Computed values

Within PBEsol, V2Co4PtGeSi4 [I4mm] is found to have a volume of 11.6 Å³ per atom.
Na4Se3S [P3m1] was studied in r2SCAN, where its volume equals 24.4 Å³ per atom.
GaAl₃P₃Sb [#38] was studied in BEEF-vdW, where its volume equals 23.0 Å³ per atom.
Within r2SCAN, Ga₂AlN₃ [#119] (-0.8% strain applied along the [110] axis) is found to have a volume of 11.1 Å³ per atom.
ScZrAg [#12] was studied in r2SCAN, where its volume equals 21.2 Å³ per atom.
CsLiCdTeSe [#20] was studied in PBEsol, where its volume equals 30.2 Å³ per atom.
TiCoSi [#62] (+2% strain applied along the [100] axis) was studied in r2SCAN, where its volume equals 12.9 Å³ per atom.
HfAg3 [P4/nmm] was studied in r2SCAN, where its volume equals 18.6 Å³ per atom.
Li₃N [#221] (+1.5% strain applied along the [001] axis) was studied in MS-PBEl, where its volume equals 14.8 Å³ per atom. Experiment gives unstrained Li3N (P6/mmm) a volume of 11.36 Å³/atom (diffraction).
beta-Ga2O3 [C2/m] (-1% biaxial strain in the (001) plane) was studied in SevenNet-l3i5 (machine-learned potential), where its volume equals 10.8 Å³ per atom. When unstrained Ga2O3 (C2/m) is measured, the volume is 10.44 Å³/atom (273 K, diffraction).
Within PBEsol, CsZnTlF4 [I4mm] (+1% uniaxial strain along [001]) is found to have a volume of 18.1 Å³ per atom.
Within r2SCAN+rVV10, Pd₂Bi [#139] is found to have a volume of 18.3 Å³ per atom.